First-principles data

Mo1 N5 Ta2 W2 in P3m1 / PET-OMat-S (machine-learned potential) / isotropic shear modulus μ (Hill approximation): 159.2 GPa / modulus of elasticity (Hill average): 413.7 GPa / elastic constant C11: 584.4 GPa / elastic constant C12: 197.0 GPa / elastic constant C13: 233.7 GPa / elastic constant C33: 601.8 GPa
C3 Mo2 Y2 in C2/m / r2SCAN / mass per unit volume: 6.49 g/cm^3 / decomposition energy (negative if stable): -58 meV atom⁻¹ / cohesive energy (E_coh): 6.50 eV atom⁻¹ / density of states at the Fermi level: 0.22 per eV per atom
Nb11 W1 in Cmmm / PET-OMat-S (machine-learned potential) / B_0: 177 GPa
ordered Sn0.5Ge0.25Si0.25 in C2 / HSE06 / wavenumber of the lowest-lying optical phonon at the Brillouin zone centre (negative if imaginary): 59.99 cm-1
Be1 Cl5 Rb3 in I4/mcm / HSE06 / calculated minimum direct band gap: 6.72 eV / calculated band gap including spin-orbit coupling: 6.61 eV
PdS6Br2 in P-1 / r2SCAN+rVV10 / calculated lowest direct bandgap: 1.202 eV
3R-NbSe2 / r2SCAN, for the best-conducting or the mean polarisation / photon energy at which the interband ε_2 reaches 1 for the best-conducting or the mean polarization: 0.44 eV / ħω_p of the lowest plasmon (most conductive polarisation or polarisation average): 0.94 eV
Ag2 Ba1 Ge1 S4 in I-42m / HSE06+D3 / calculated E_gap: 1.67 eV [experiment: band gap = 2.12 eV (tetragonal)]
Zr4C2O in C2/m / r2SCAN / N(E_F): 0.35 per eV per atom
alpha-HGaO2 in Pnma / r2SCAN / volume: 8.2 Å³ per atom [experiment: volume = 8.22 Å³/atom (293 K, diffraction)]
Rh7 Sn6 Y4 in Im-3m / r2SCAN / N(E_F): 0.49 per eV per atom
Fe1 Mo1 O6 Pa1 in P-31c / r2SCAN+U / hull distance: 201 meV atom⁻¹ / mass per unit volume: 7.24 g/cm^3 / DFT+SOC formation energy: -2.506 eV atom⁻¹